Formula  Symmetry  System  Method  Remark  Result  experiment
BaF6Ti  R-3m  -  r2SCAN+U+rVV10  -  energy of formation -4.0 eV per atom  -
MnNb2S6  C2/m  -  r2SCAN+rVV10  -  shear modulus 29.3 GPa; Young's modulus 72.3 GPa; Poisson ratio 0.23; density 4.11 g/cm³; hydrostatic bulk modulus 32.9 GPa; universal anisotropy index 4.6  -
CaF5In  C2/c  lithium atom occupying a calcium lattice site  HSE06  further charges may be stable  transition level above valence band (0/-1) 1.17 eV; transition level below conduction band (0/-1) 6.20 eV  -
ThP2  Pnma  -  r2SCAN  -  states at the Fermi level 0.11 per eV per atom  -
RbK4CuAs2  P63/mmc  -  r2SCAN+rVV10 shifted to the HSE06 gap  -  computed onset above band gap 0.68 eV; onset of direct absorption at 10 per μm 2.19 eV; direct absorption at 589 nm 8.1 per μm; efficiency of an ideal solar cell 0.5 μm thick by direct absorption 18.2 %  -
Ga4AsPSb2  I-4  -  PBEsol  -  bulk modulus 63 GPa  -
C10H32CoN6O16S2  P-1  -  r2SCAN+U+rVV10  -  volume 9 Å³ per atom  -
La2Si4Zr3  P21/c  -  r2SCAN  -  states at the Fermi level 0.67 per eV per atom  -
Sn6V6Y  P6/mmm  -  r2SCAN  -  shear modulus 88.3 GPa; Young's modulus 216 GPa; Poisson ratio 0.22; density 7.67 g/cm³; hydrostatic bulk modulus 129 GPa; universal anisotropy index 0.05  -
Al2AsIn2Sb3  P-4m2  -  PBEsol  -  computed band gap 0.3 eV  -
CePa3Se8  R-3m  -  r2SCAN+rVV10  -  nearest neighbours (Pa–Se) 2.82 Å; nearest neighbours (Ce–Se) 3.03 Å  -
NO3Sr2Ta  Cmcm  -  r2SCAN + spin-orbit coupling  -  undoped Seebeck coefficient with scattering by density of states (900 K) -496 μV/K  -
cuprite-type Ag2O  -  holes  r2SCAN + spin-orbit coupling  The undoped crystal's own electrons and holes change the coefficient by 10 μV/K or more up to 10¹⁹ per cm³ at 300 K, up to 10²⁰ at 600 K and up to 10²⁰ at 900 K, and the second set's often at heavier doping and lower temperature too. Those values, of which some even have their sign reversed, hang on the gap, and on giving electrons and holes the same relaxation time. r2SCAN usually makes a gap too narrow. HSE06 gives these bands a gap of 0.99 eV  highest power factor over relaxation time (with a coefficient of at least 100 microvolt per K, 300 K) 3.4 ×10¹⁰ W/(m K² s)  -
MgPRu  P-62m  -  r2SCAN  -  volume 14 Å³ per atom  -
CaSc2S4  Pnma  -  r2SCAN  -  volume 21 Å³ per atom  volume 20.63 Å³/atom (diffraction)
ScPdAu4  C2/m  (010) surface, 12.9 Å film  r2SCAN  -  work function 4.8 eV  -
MgO6V2  P-31m  -  r2SCAN  -  volume 10 Å³ per atom  MgO6V2 (C2/m): volume 11.28 Å³/atom (diffraction)
Mg2N3Nb  P21/c  temperature: 600, bands: hse06, carriers: holes, doping: 19  phonons at Γ and the response to a field (r2SCAN)  -  static permittivity, as AMSET was given it 39.2; polar phonon's effective energy 79 meV  -
non-crystalline As53Te29.6Se17.4 (at.%)  -  -  HSE06  a learned potential made the glass  computed gap without tail states 1.574 eV  -
Ag3PO4  Pmn21  holes  r2SCAN + spin-orbit coupling  The undoped crystal's own electrons and holes change the coefficient by 10 μV/K or more up to 10¹⁹ per cm³ at 600 K and up to 10²⁰ at 900 K, and the second set's often at heavier doping and lower temperature too. Those values, of which some even have their sign reversed, hang on the gap, and on giving electrons and holes the same relaxation time. r2SCAN usually makes a gap too narrow. HSE06 gives these bands a gap of 1.85 eV  Seebeck coefficient at 300 K (doping 1e+18 per cm³) 750 μV/K; Seebeck coefficient at 300 K (doping 1e+19 per cm³) 552 μV/K; Seebeck coefficient at 300 K (doping 1e+20 per cm³) 354 μV/K; Seebeck coefficient at 300 K (doping 1e+21 per cm³) 162 μV/K  -
MgNb2O6  C2/m  holes  HSE06 + spin-orbit coupling  -  highest power factor over relaxation time (300 K) 26 ×10¹⁰ W/(m K² s); highest power factor over relaxation time (600 K) 43 ×10¹⁰ W/(m K² s); highest power factor over relaxation time (900 K) 47 ×10¹⁰ W/(m K² s)  -
CoGe2IrNb2  Pm  -  r2SCAN  -  hole mass (along b) 0.96 m_e; hole mass (along a) 0.98 m_e; hole mass (normal to the ab plane) 2.2 m_e  -
Br8H2RbTc  C2/m  -  r2SCAN+rVV10  -  volume 28 Å³ per atom  -
Ba3O9Ru2Zr  P63/mmc  -  r2SCAN  -  states at the Fermi level 0.28 per eV per atom  -